DFT (r2SCAN) predicts that Li2RhCu [Pmmm] (wavelength: 633, thickness: 10) has a chroma C* of 4, a solar absorptivity of a planar surface of 38 %, a luminous transmittance in daylight (10 nm film) of 31 %, a hyperbolic window width ΔE of 0.34 eV and a difference in %R between polarizations (λ = 633 nm) of 22 points. r²SCAN+rVV10 predicts that CsCu3O4 [P4/mmm] has a theoretical density of 4.61 g/cm3, an energy above the convex hull of competing phases of 58 meV per atom and a cohesion energy of 3.99 eV per atom. DFT (r2SCAN) predicts that alpha′-Ga$_2$S$_3$ [Cc, monoclinic] has an electronic part of the relative permittivity (ε$_{el}$) of 5.47, a minimum optical phonon frequency at q = 0 of 74 cm-1 and a frequency of the highest optical mode at the Γ point (LO–TO splitting included) of 432 cm-1. Experiment gives Ga2S3 (γ, F-43m) an electronic permittivity of 5.8 (298 K, infrared reflectivity). DFT-PBE gives rhombohedral BaCsI$_3$ [R-3, rhombohedral] a computed band gap E$_g$ of 4.15 eV. PBE+D3(BJ) gives In2AsN [P-4m2] (remark: doubtful: it includes the strain energy of another functional's geometry) a mixing enthalpy with respect to F-43m InAs and F-43m InN of 188.4 meV per atom. r²SCAN+rVV10 gives triclinic La$_2$AsO$_4$N$_3$ [P-1, triclinic] a lowest optic-mode frequency ω$_{opt}$,min of 61 cm-1, a frequency of the highest optical mode at the Γ point (LO–TO splitting included) of 2237 cm-1, a total width Δω of the hyperbolic spectral ranges of 566 cm-1 and a lowest polar phonon frequency of 61 cm-1. DFT-PBEsol predicts that tetragonal TcZr$_2$ [I4/mmm, tetragonal] has a ΔH$_f$ of -0.26 eV per atom. PET-MAD-S 1.6 (machine-learned potential) gives delta′-NbN (at 8 GPa) a cell volume per atom of 10.4 Å3/atom. In experiments on NbN (P63/mmc) at ambient pressure, the volume is 10.55 Å³/atom (diffraction).